SrRuO3 [Cmmm, No. 65] | DFT-HSE06 | largest sphere-integrated Ru moment magnitude: 0.74 μ_B | largest sphere-integrated O moment magnitude: 0.24 μ_B; vs expt.: SrRuO3 (Pnma): ordered moment = 1.4 μB (for Ru, neutron powder diffraction)
SrMgCo2F8 [P2/m, No. 10] | r2SCAN+U | stiffness coefficient c46: 13.9 GPa
BaCa3S4 [Cmmm, No. 65], sheared by +1.5% between the [001] and [100] axes | DFT-PBEsol | calculated band-gap energy: 1.98 eV
CuBrCl [Cm] | r2SCAN+U+rVV10 | energy above the convex hull: 5 meV per atom | theoretical density: 4.30 g/cm^3
MgZnTe2 [Cm] | r2SCAN+rVV10 and r2SCAN | Fröhlich α (electrons): 0.424 | electron-polaron binding energy Eb: 12 meV | polaron effective mass m*p (electron): 0.19 mₑ | hole polaron coupling constant (Froehlich alpha): 0.874 | h⁺ polaron binding energy: 26 meV | averaged LO-phonon energy ELO: 29 meV
C16H15NOS [Cc] | DFT-HSE06 | calculated minimum direct band gap: 4.65 eV | calculated band gap with SOC: 4.62 eV
SrLaCrO4 [I4mm, No. 107], evaluated at temperature T = 300 K | r2SCAN+U | median MFP of heat-carrying phonons: 36 nm | median group velocity of heat-carrying phonons: 3.5 km s⁻¹ | median relaxation time τ of the heat carriers: 8.5 ps
ZnCu4In [F-43m, No. 216] | DFT-PBEsol | density of states within about 0.2 eV of the Fermi energy: 0.413 states/eV per atom
ErZn3 [Pnma] | DFT-r2SCAN | Er 5d partial density of states at the Fermi level per eV per Er atom: 0.92 | Zn 3d partial density of states at the Fermi level per eV per Zn atom: 0.010
rutile ZnF2, point defect O_F | r2SCAN with HSE06 band edges (remark: further charges may be stable) | (0/-1) charge transition level above the VBM: 3.26 eV | (0/-1) charge transition level below the CBM: 2.90 eV
CsUO3Cl [P2_1/m, No. 11] | DFT-r2SCAN | b-axis hole effective mass: 2.5 mₑ | mh at 2° to [100]: 18 mₑ
Cs3LaBi2Se6 [C2/m] | r2SCAN+rVV10 | mean Bader charge on cesium atoms: 0.77 e | mean Bader charge on lanthanum atoms: 1.86 e | mean Bader charge on bismuth atoms: 1.19 e | mean Bader charge on selenium atoms: -1.09 e
CaAgAs [Pnma, No. 62] | DFT-r2SCAN | mean vibrational wavenumber of the Ca sublattice: 174 cm-1 | mean vibrational wavenumber of the Ag sublattice: 80 cm-1 | mean vibrational wavenumber of the As sublattice: 143 cm-1
Ti4AuC2Sb (11-20) [P-6m2, No. 187], thickness t = 7.8 Å | DFT-PBEsol | density of states within about 0.2 eV of the Fermi energy: 0.628 states/eV per atom
CaAu11Ge [C2/m] | DFT-r2SCAN | shortest Au–Ge bond length: 2.55 angstrom | nearest-neighbour Au–Au distance: 2.74 angstrom | shortest Ca–Au bond length: 3.36 angstrom
AgCrO3F [C2/m, No. 12] | r2SCAN+rVV10 (remark: has imaginary modes) | frequency of the most unstable phonon mode: -48 cm-1 | phonon cutoff frequency: 1016 cm-1 | highest zone-center longitudinal optical phonon frequency: 1013 cm-1
Ni2CuAl2 [R3m], (11-20) surface, 8.0 Å film | DFT-r2SCAN | E_vac − EF: 4.40 eV
CdC12N2H10Br2 [P-1, No. 2] | r2SCAN+rVV10 shifted to the HSE06 gap | direct optical absorption onset E_onset at 1 μm⁻¹: 3.19 eV | calculated onset–gap separation (E_onset − E_gap): 0.00 eV | direct optical absorption onset E_onset at 10 μm⁻¹: 3.25 eV | 589 nm absorption coefficient due to k-conserving transitions: 0.00 per μm | ideal solar conversion efficiency of a 0.5 micron thick PV cell without phonon-assisted absorption: 2.9 %
MoTe2O7 [P21/c] | DFT-r2SCAN | compression modulus: 29 GPa
diamond-cubic Ge [Fd-3m, No. 227], H_i-B_Ge pair | DFT-HSE06 | binding energy Eb (energy cost of separating the pair) for Fermi energy at the valence band edge: 0.80 eV | binding energy Eb (energy cost of separating the pair) for Fermi energy at mid-gap: 0.80 eV | binding energy Eb (energy cost of separating the pair) for Fermi energy at the conduction band edge: 0.20 eV | binding energy Eb (energy cost of separating the pair) for neutral pair from neutral constituents: 1.47 eV
SrRh6Sb4 [P-6m2, No. 187] | DFT-r2SCAN | unscreened Drude ħω_p: 3.01 eV | lowest bare plasma energy over all polarisations: 2.93 eV | lowest-energy plasmon: 17.77 eV | solar absorptance of an opaque sample: 47 % | visible light transmission (VLT) through a 10 nm film: 22 % | width of the hyperbolic region: 0.00 eV
BaCo5P3 [Cmcm, No. 63] | r2SCAN+DMFT at 600 K with a fixed double counting | magnetic-ion PDOS normalized to the total DOS at the poorer DMFT gap edge (0 when the gap is absent or determined by a wide band): 0.00 %
β-IrSn4 | DFT-r2SCAN | principal EFG component Vzz at the Sn site: 12.5 ×10²¹ V/m² | Sn quadrupolar asymmetry parameter ηQ: 0.68
In0.375Ga0.625As/In0.25Al0.5625Ga0.1875As0.875Sb0.125 on In0.375Ga0.625As(001) | HSE06 with spin–orbit coupling | conduction-band edge of In0.25Al0.5625Ga0.1875As0.875Sb0.125 above that of In0.375Ga0.625As: 0.624 eV | valence-band edge of In0.375Ga0.625As above that of In0.25Al0.5625Ga0.1875As0.875Sb0.125: 0.131 eV | calculated band gap Eg of In0.375Ga0.625As: 0.743 eV | calculated band gap Eg of In0.25Al0.5625Ga0.1875As0.875Sb0.125: 1.50 eV
SrZn12 [I4/mmm, No. 139] | DFT-r2SCAN | theoretical density: 7.02 g/cm^3 | energy relative to competing phases: 81 meV per atom | E_coh per atom: 1.64 eV atom⁻¹ | electronic density of states at the Fermi level N(EF): 0.22 per eV per atom
La5YN5 [C2/m, No. 12] | DFT-r2SCAN | La 5d PDOS per atom integrated over occupied states: 1.6 | lanthanum 5d band centre (filled states only, Fermi level at zero): -2.40 eV | La 4f PDOS per atom integrated over occupied states: 0.2 | lanthanum 4f band centre (filled states only, Fermi level at zero): -2.19 eV | Y 4d PDOS per atom integrated over occupied states: 1.4 | yttrium 4d band centre (filled states only, Fermi level at zero): -2.61 eV
La5YIn4 [P4/mmm, No. 123] | DFT-r2SCAN | modulus of rigidity: 20.8 GPa | modulus of elasticity in tension: 54.2 GPa | Poisson's ratio (μ): 0.30 | theoretical density: 6.38 g/cm^3 | bulk modulus B: 45.7 GPa | AU: 3.1
C6H2Ag2N2O4 [P4_3, No. 78] | r2SCAN+rVV10 | CBM effective mass: 7.00 mₑ
HfAgIn [P63/mmc] | DFT-PBEsol | in-plane ρ0 × λ (⊥ c): 23.70 10⁻¹⁶ Ω m² | ρ × λ parallel to the c axis: 5.104 10⁻¹⁶ Ω m² | νH: 0.299 | vL (polycrystal): 4.050 km s⁻¹ | polycrystalline transverse sound velocity: 2.168 km s⁻¹ | elastic Debye temperature θD: 267.7 K
AgCo2Al3 [P4/mmm, No. 123] | MS-B86bl | density of states within about 0.2 eV of the Fermi energy: 0.474 states/eV per atom
YScAu2Si2 [P3m1, No. 156] | DFT-r2SCAN | Y 4d PDOS per atom integrated over occupied states: 2.2 | yttrium 4d band centre (filled states only, Fermi level at zero): -3.46 eV | Sc 3d PDOS per atom integrated over occupied states: 1.9 | scandium 3d band centre (filled states only, Fermi level at zero): -3.15 eV | Au 5d PDOS per atom integrated over occupied states: 9.5 | gold 5d band centre (filled states only, Fermi level at zero): -6.25 eV
Y2AuIn [Amm2, No. 38] | DFT-r2SCAN | Y 4d partial density of states at the Fermi level per eV per Y atom: 0.82 | Au 5d partial density of states at the Fermi level per eV per Au atom: 0.067 | In 5s partial density of states at the Fermi level per eV per In atom: 0.014 | In 5p partial density of states at the Fermi level per eV per In atom: 0.42